compound  space group  system  method  remark  result  experiment
IrPdBa2O6  I4/m  -  r2SCAN shifted to the HSE06 gap  -  calculated E_onset − Eg 0.36 eV; direct absorption onset at α = 10 μm⁻¹ 1.65 eV; coefficient of direct absorption for 589 nm light 46 per μm; ideal PCE at 0.5 μm absorber thickness (direct transitions only) 24.8 %  -
Cr2O9P2  Pnma  -  r2SCAN+U  -  d(log moment)/d(log volume) 0.57; bulk modulus B 82.1 GPa  -
2H-AlAuO2  -  -  HISS  -  minimum optical phonon frequency ω_min at the Γ point (imaginary modes negative) 63.11 1/cm  -
SbOCl  P4/nmm  -  r2SCAN+rVV10  -  ρ_calc 5.42 g/cm^3; energy above the lowest-energy combination of other phases 29 meV atom⁻¹; cohesive energy 3.63 eV per atom  SbOCl (P21/c): density 4.36 g/cm³ (single crystal, X-ray density from cell, X-ray diffraction)
Fe2SrBa3Se9  P3m1  at 3 GPa  GGA-PBEsol  not the ground state  near-Fermi-level density of states (DOS, window half-width ≈ 0.4 eV) 0.711 states/eV per atom; maximum local spin moment 2.388 μB  -
Mg2CaK3H9  P-3m1  -  r²SCAN  -  enthalpy of formation -0.39 eV per atom  -
Cu2Zr  Cmcm  -  r²SCAN  -  reflectance at 450 nm 49 %; reflectance at 550 nm 55 %; reflectance at 633 nm 59 %; reflectance at 650 nm 59 %  -
FeHo2C4  Ibam  -  r²SCAN  -  principal component of the electric field gradient at the iron site -7.73 ×10²¹ V/m²; asymmetry parameter η of the Fe EFG tensor 0.35  -
C15H18O4S  P-1  -  HSE  -  calculated energy gap 5.05 eV  -
FeBa3NaO6  R-3c  -  HSE  -  calculated minimum direct band gap 2.65 eV  -
KInC2O6  R-3  -  r2SCAN shifted to the HSE06 gap  -  direct absorption onset at α = 1 μm⁻¹ 6.13 eV; calculated E_onset − Eg 0.74 eV; direct absorption onset at α = 10 μm⁻¹ 6.57 eV; coefficient of direct absorption for 589 nm light 0.00 per μm; ideal PCE at 0.5 μm absorber thickness (direct transitions only) 0.0 %  -
alpha-P4S3  -  -  vdW-DF3-opt2  -  cell volume per atom 23.5 Å^3/atom  volume 24.29 Å³/atom (diffraction)
Pb4GaVO8  Cmmm  at 2 GPa  HSE  -  unit cell dimension a 5.410 Å; unit-cell parameter b 12.76 Å; cell parameter along the c axis 5.438 Å; ρ_calc 9.536 g/cm^3; mean nearest-neighbour (NN) spacing 2.088 Å; average of the 6 shortest interatomic distances from the V site 1.867 Å  -
Bi2Ag3Rb3  R-3m  -  r²SCAN  -  enthalpy of formation -0.33 eV per atom  -
HgLi4  I4/m  -  r²SCAN  -  dNN(Li–Li) 2.81 Å; distance between the nearest lithium and mercury atoms 2.86 Å  -
C49-TiSi2 on Si(001), with segregated Li  -  -  r2SCAN with HSE06 band edges  this method failed its lab check  Schottky barrier Φn 0.35 eV; Schottky barrier Φp 0.77 eV  -
ordered Ge0.125Si0.875  P-43m  -  r²SCAN  -  first moment of the normalized germanium partial phonon density of states 192 1/cm; first moment of the normalized silicon partial phonon density of states 337 1/cm  -
Ni2CuIn6  I4/mmm  -  r²SCAN  -  enthalpy of formation -0.15 eV per atom  -
NiTbSi2  Cmcm  -  r²SCAN  -  bulk modulus B0 132 GPa  -
Cr3NiAg2Se8  R-3m  -  r²SCAN  -  modulus of rigidity 17.2 GPa; modulus of elasticity 47.9 GPa; lateral contraction ratio ν 0.39; ρ_calc 5.92 g/cm^3; bulk modulus B 73.5 GPa; elastic anisotropy index Aᵁ 0.16  -
PdPb2Br6  P21/c  -  r2SCAN+rVV10 shifted to the HSE06 gap  -  calculated E_onset − Eg 0.13 eV; direct absorption onset at α = 10 μm⁻¹ 2.56 eV; coefficient of direct absorption for 589 nm light 0.00 per μm; ideal PCE at 0.5 μm absorber thickness (direct transitions only) 11.4 %  -
amorphous Si27.4Al12.9O30.4N29.2  -  -  r2SCAN+rVV10  a learned potential made the glass  volumetric mass density 2.906 g/cm^3; modulus of elasticity 163.990 GPa; average cation coordination number 4.088; average bond length 1.746 Å; energy of formation -2.020 eV per atom  -
Zn2CeCsBr8  R-3  -  r2SCAN+U  -  enthalpy of formation -1.60 eV per atom  -
Ga2Ca2Se2S3  P-3m1  at 300 kelvin  r2SCAN+rVV10  -  median vg (heat carriers, highest-κ direction) 2.0 km s⁻¹; median relaxation time of heat-carrying phonons along the highest-κ direction 20 ps  -
Sn7Ge24TcTe32  R3m  -  r2SCAN+rVV10  the magnetic order is undecided  highest magnetic moment on any atom 0.79 μB; saturation magnetization 0.01 T; ferromagnetic stabilization energy relative to the lowest competing magnetic order 1 meV per magnetic atom  -
AgPdY3  P-1  -  r²SCAN  -  enthalpy of formation -0.41 eV per atom  -
B2NP  R3m  -0.75% biaxial strain in the (0001) plane  SevenNet-l3i5 (machine-learned potential)  -  energy difference ΔE with respect to the unstrained lattice 1.562 meV atom⁻¹; ⟨σ∥⟩ (tension positive) -4.007 GPa  -
β-La2WO6  P212121  (100) surface, ending in half a plane of La4O2 over 4 O, from the bulk band edges  r²SCAN  -  surface ionisation energy 5.74 eV  -
kesterite SnZnCu2S4  -  phosphorus incorporated on the sulfur sublattice (P_S), 1 in every 16 substituted  r²SCAN  -  unit cell dimension a 5.401 Å; cell parameter along the c axis 10.88 Å; average distance from the dopant site to its 4 nearest neighbors 2.304 Å; atomic volume change ΔΩ/Ω0 0.079 %  -
WCrMg2O6  P1  -  r2SCAN+U  -  magnetization M 0.00 μ_B/atom  -
Au3FeO6  C2/m  -  r2SCAN+U  -  first moment of the normalized iron partial phonon density of states 239 1/cm; first moment of the normalized gold partial phonon density of states 158 1/cm; first moment of the normalized oxygen partial phonon density of states 477 1/cm  -
SrSb2F12  P-1  antisite antimony on the strontium sublattice (Sb_Sr), at the chemical potential limit most favorable to the defect  r2SCAN+rVV10 with HSE06 band edges  further charges may be stable  defect formation energy at mid-gap 0.51 eV  -